Calculated properties

formula; symmetry; case; functional; remark; result; measured
LiNi4O4F; C2/m, monoclinic; -; r2SCAN+U; -; magnetic moment per atom 0.00 μ_B/atom; -
ThMnSiN; P4/nmm, tetragonal; -; r2SCAN+rVV10; -; "D_calc 7.72 g/cm3; energy relative to competing phases 53 meV/atom; cohesive energy 5.92 eV per atom; DOS at EF 0.21 per eV per atom"; -
Sr3GaN3; P63/m; -; HSE06; -; theoretical VBM–CBM gap 1.45 eV; -
Zn4SeS3; P-43m, cubic; -; HSE06; -; "theoretical Eg (direct) 2.96 eV; D_calc 4.37 g/cm3; energy relative to competing phases 8 meV/atom"; -
CdHgTe2; R3m; -; PBEsol; -; "elastic constant C44 12.19 GPa; Poisson's ratio from the Hill-averaged bulk and shear moduli 0.348; aggregate compressional wave velocity VP 2.973 km s⁻¹; speed of sound (shear waves, polycrystal) 1.434 km s⁻¹; Debye temperature (elastic) 147.5 K"; -
calcium digermanide; I4/mmm, tetragonal; -; PBEsol; doubtful: the cell is unstable against strain in DFT; "elastic constant C11 53.49 GPa; elastic constant C12 30.19 GPa; elastic constant C13 10.42 GPa; elastic constant C33 169.8 GPa; elastic constant C44 -21.50 GPa"; -
Mn4Ni3Cu3Si2; P-6m2; pair: Cu Ni; PET-OMATPES, in a cluster expansion on structures that the potential relaxed and DFT didn't; -; "disordering temperature from a cluster expansion fitted to a machine-learning potential 200 K; temperature at which the structure becomes fully disordered in a cluster expansion trained on machine-learning potential energies 220 K; antisite fraction at 1000 K from an MLIP-based cluster expansion 50 %; ordering energy from an MLIP-based cluster expansion 7 meV/atom"; -
zinc-doped GaAs with a dopant concentration of 10^19.5 cm⁻³, annealed at 400 °C after growth at 500 °C, an anion share of 0.6 and a hydrogen partial pressure of 10^−1 bar; -; -; r2SCAN; in holes, at the solubility limit; common logarithm of the doping limit per cubic centimetre 20.26; -
CaH(BH4); P3m1; -; HSE06; -; theoretical Eg (direct) 5.31 eV; -
B2PSb; R3m, rhombohedral; +2% biaxial strain in the (0001) plane; PBEsol; -; lattice strain Δd/d0 of the (0001) planes -0.503 %; -
matlockite (PbFCl); P4/nmm, tetragonal; -; HSE06@PBE; -; theoretical VBM–CBM gap 4.43 eV; band gap 5.2 eV (single crystal, reflection spectroscopy)
Li6TlSbO6; R-3m, rhombohedral; -; r²SCAN; -; "Wulff shape elongation 1; flatness of the equilibrium crystal shape 1.4; surface area fraction of the dominant form on the equilibrium crystal shape 99 %; ⟨γ⟩_Wulff 0.49 J/m²; formation energy E_f of 5 nm NPs -1.835 eV per atom; sphericity Ψ of the equilibrium particle shape 0.79"; -
KCaBi; P4/nmm, tetragonal; gap: HSE06, wavelength: 589, thickness: 500; r2SCAN+rVV10 with independent particles and HSE06's gap; -; "difference in optical absorption threshold between polarizations 0.26 eV; abs. coeff. (589 nm) 6.59 per μm; maximum theoretical power conversion efficiency (PCE) of a solar absorber layer 500 nm thick 24.6 %; electronic contribution to the relative permittivity at the independent-particle level 6.96"; -
szomolnokite (FeSO4·H2O); C2/c, monoclinic; -; r²SCAN; -; volume 10.1 Å³ per atom; volume 10.10 Å³/atom (113 K, diffraction)
NbCo2Ru; P4/mmm; -; PBEsol; -; lowest optical-branch frequency at the BZ center (negative for an imaginary mode) 162.5 1/cm; -
CaY2CrO6; R-3; -; MACE-MPA-0 (machine-learned potential); -; "shear modulus (VRH average) 36.61 GPa; Young's modulus E in the Hill approximation 98.58 GPa; elastic constant C11 230.3 GPa; elastic constant C12 103.8 GPa; elastic constant C13 37.72 GPa; elastic constant C33 172.3 GPa"; -